Computed values

| Formula | Space group | System | Method | Remark | Highest Γ-point phonon frequency [cm^-1] | experiment |
|---|---|---|---|---|---|---|
| LiZnP | F-43m | - | GGA-PBEsol | without LO-TO splitting | 379 | highest zone-centre phonon = 363 cm⁻¹ (Raman scattering) |
| chalcopyrite CuInSe2 | I-42d | - | PET-OMAD-S (machine-learned potential) | without LO-TO splitting | 208 | highest zone-centre phonon = 212 cm⁻¹ (unpolarised far-infrared reflectivity) |
| rock-salt PbSe | Fm-3m | - | GGA-PBE | without LO-TO splitting | 31 | zone-centre TO phonon = 5.4 meV (far-infrared reflection) |
| niningerite (magnesium sulfide) | - | 5 GPa | GGA-PBEsol | without LO-TO splitting | 283 | MgS (Fm-3m) at ambient pressure: highest zone-centre phonon = 240 cm⁻¹ (infrared spectroscopy) |